Calculated properties

Task: estimate the MACE-MPA-0+D3(BJ) (machine-learned potential) result for zinc-blende ZnSe [F-43m, No. 216].
Answer: cell volume per atom 23 Å^3/atom
When it is measured, the volume is 22.76 Å³/atom (diffraction).

Q: What does r²SCAN with HSE06 band edges give for a vacant P site (Va_P) in tetragonal MgBeSi2P4 [I-4, No. 82] (in the growth that favours it most) (remark: further charges may be stable)?
A: The formation energy (charge +1, Fermi level at VBM) is 1.16 eV, the formation energy (charge 0, Fermi level at VBM) is 2.10 eV and the formation energy (charge -1, Fermi level at VBM) is 3.55 eV.

Task: estimate the r²SCAN shifted to the HSE06 gap result for LiPbVO5 [C2/c].
Answer: photon energy hν at the 1 per micron onset of direct absorption 3.37 eV, computed energy difference ΔE (absorption onset minus band gap) 0.48 eV, photon energy hν at the 10 per micron onset of direct absorption 3.99 eV, α at 589 nm (direct transitions only) 0.00 per μm and η_max of an ideal 0.5 μm thick solar cell (direct transitions only) 1.8 %

Q: What does r²SCAN give for monoclinic Ti2Ge3Si(010) surface [C2, No. 5]?
A: The surface energy is 1.4 J/m^2.

Task: estimate the HSE result for rhombohedral Mn3VTe8 [R-3m, No. 166].
Answer: computed bandgap 0.0 eV

Q: What does r²SCAN give for monoclinic Sc6GeSe5 [C2/m, No. 12]?
A: The shear modulus is 51 GPa and the E is 126 GPa.

Task: estimate the r²SCAN result for orthorhombic Na2BeSe2 [Ibam, No. 72] (at 300 K).
Answer: median mean free path of heat carriers 15 nm, median group velocity of heat-carrying phonons 2.2 km s⁻¹ and median τ of heat-carrying phonons 6.1 ps

Q: What does r²SCAN+U give for Ni2HfO5 [Pbam]?
A: The formation energy is -2.0 eV/atom.